Calculated properties

Calculations on Ag3CuRu2 [Amm2] (ε_biax = -1.5% in the (001) plane) with CHGNet 0.3.0 (machine-learned potential) yield an average volume per atom of 15.7 Å³/atom.

With r2SCAN+U, we obtain for Mn3O2F4 [P42/mnm] (for T = 300 K) a frequency below which phonons contribute 50% of κL of 83 1/cm and a frequency below which phonons contribute 90% of κL of 200 1/cm.

Calculations on Cd4ZnO5 [R3m] with hybrid DFT (HSE06) yield a calculated minimum vertical gap between the valence and conduction bands of 1.10 eV, a ρ_calc of 6.41 g/cc and an E_hull (compound itself excluded from the hull) of 60 meV atom⁻¹. In the lab, Cd0.8Zn0.2O (alloy, Fm-3m) shows an optical gap of 2.52 eV (film, Optical gap).

Calculations on K6Fe2O5 [Cm] (under uniaxial strain of +1.6% in the [001] direction) with SevenNet-l3i5 (machine-learned potential) yield an E_strained − E_unstrained of 0.461 meV atom⁻¹ and a uniaxial stress σ (positive in tension) of 0.430 GPa.

With hybrid DFT (HSE06), we obtain for a (10-11)-oriented MgPdO3 surface [R3c] (terminated by O over Mg, O and Pd, from the bulk band edges) a surface electron affinity (EA) of 5.53 eV.

With r2SCAN+rVV10, we obtain for NbSe5 [Cmcm] a perceptual lightness L* of 68, an a* value of 1, a CIELAB yellow-blue coordinate b* of 9 and a chroma in the CIE L*a*b* colour space of 9.

Calculations on Na2PuBr6 [Pnnm] with r2SCAN+U yield an avg. Bader vol. (Na) of 9.9 Å^3, an avg. Bader vol. (Pu) of 19.3 Å^3 and an avg. Bader vol. (Br) of 42.8 Å^3.

With DFT (r2SCAN), we obtain for the point defect Vac_O^{×} in AgNiPd2O6 [Cmmm] (O-rich limit) a defect formation energy of 1.63 eV.

Calculations on La3Ag2Ga7 [R-3m] with DFT (r2SCAN) yield a shear modulus of 42.8 GPa, a modulus of elasticity of 109 GPa, a ν of 0.27, a ρ_calc of 7.50 g/cc, an inverse volume compressibility of 78.3 GPa and a universal anisotropy of 0.11.

Calculations on Sr4Bi2O [I4/mmm] with GW (G₀W₀@r2SCAN) yield a calculated energy gap of 1.89 eV.

With DFT (r2SCAN), we obtain for an In/CdSe(0001) Schottky contact an interfacial energy of -0.0670 J/m2.

Calculations on LiMn5Br12 [C2/m] with r2SCAN+U+rVV10 yield an avg. Bader vol. (Li) of 3.8 Å^3, an avg. Bader vol. (Mn) of 11.8 Å^3 and an avg. Bader vol. (Br) of 34.2 Å^3.

With DFT (r2SCAN), we obtain for the (10-12) surface of LaSc(PO4)2 [P-3m1] (ending in O over PO3) an energy of occupied surface states above the valence band maximum of 0.59 eV and a mean tensile surface stress (τ11 + τ22)/2 of 1.1 N/m.

Calculations on InSnSb2 [Cmmm] with DFT-PBEsol yield a lowest zone-center optical phonon frequency (negative if imaginary) of -26.19 1/cm.

Calculations on MgBeC [P4/nmm] with DFT (r2SCAN) yield an average volume per atom of 9.1 Å³/atom.

Calculations on Li on Zn's site in 4H-ZnS [P63mc] (site 2b at 1/3 2/3 0.25, in the growth that favours it most) with r2SCAN with HSE06 band edges (remark: further charges may be stable) yield a ΔEf(q = +1) with the Fermi energy at the VBM of 1.45 eV and a ΔEf(q = -1) with the Fermi energy at the VBM of 1.53 eV.

Calculations on Sr2Hf7O16 [R-3] with DFT (r2SCAN) yield a conduction-band effective mass of 2.90 mₑ.

With hybrid DFT (HSE06), we obtain for Ba6Co5O15 [P1] a calculated minimum vertical gap between the valence and conduction bands of 2.56 eV.

Calculations on ML WSSe (S side down)/RuAl(110) with r2SCAN+rVV10 with HSE06 band edges (remark: this method failed a lab check: a barrier's change between two contacts, against spectra) yield an electron Schottky barrier of 0.69 eV and a hole Schottky barrier of 1.24 eV.

Calculations on orthorhombic perovskite strontium plutonate with hybrid DFT (HSE06) yield a calculated energy gap of 2.61 eV.

Calculations on LaPd4In2 [I4/mmm] with DFT (r2SCAN) yield a resistivity ρ at 300 K of 16.0 μΩ·cm.

Calculations on Ti2V4Ga3N3 [C2/c] with DFT (r2SCAN) yield a ρλ figure of merit along the worst transport axis of 112 ×10⁻¹⁶ Ω m².

Calculations on the point defect Te_W in BaW2TeO9 [P21] (2a site at (0.28, 0.52, 0.26)) with r2SCAN with HSE06 band edges yield a no. of unpaired e⁻ (charge +2) of 0.00, a no. of unpaired e⁻ (charge +1) of 1, a no. of unpaired e⁻ (charge 0) of 0.00 and a no. of unpaired e⁻ (charge -2) of 0.00.

Calculations on C3H10Cl2N2 [P21/c] with r2SCAN+rVV10 yield a formation energy from the elements of -0.24 eV atom⁻¹.

Calculations on MgPdF6 [Fm-3m] with DFT (r2SCAN) yield a formation energy from the elements of -2.31 eV atom⁻¹.

Calculations on TaB2(10-11)/BeAl2O4(010) with r2SCAN+rVV10 yield a minimum distance across the interface d_min of 2.08 angstrom and an interfacial dipole energy of 0.496 eV.

Calculations on a (10-11)-oriented HfMn2 surface [P63/mmc] (terminated by a half layer of Mn over 2 Mn) with DFT (r2SCAN) yield a mean tensile surface stress (τ11 + τ22)/2 of 0.3 N/m.

Calculations on In5AsSb4 [R3m] with hybrid DFT (HSE06) yield an electronic DOS in a window of about ±0.2 eV centered on the Fermi energy of 0.026 states/eV per atom.

Calculations on Rb5TlS4 [Pmmn] with r2SCAN+rVV10 yield an occupied S 3p band center relative to the valence band maximum of -0.51 eV.

Calculations on Cd3STe2 [Imm2] with hybrid DFT (HSE06) yield a calculated minimum vertical band gap of 1.401 eV.

Calculations on the (001) surface of Sc2SbS [Pnma] (13.1 Å film) with DFT (r2SCAN) yield an electronic DOS in a window of about ±0.2 eV centered on the Fermi energy of 0.844 states/eV per atom.

With r2SCAN+rVV10 shifted to the HSE06 gap, we obtain for C6H10NO5P [P-1] an index of refraction at 36° to the b-axis for a wavelength of 589 nm of 1.52, an index of refraction at 56° to the a-axis for a wavelength of 589 nm of 1.76 and a n(589 nm) at 17° from c of 1.80.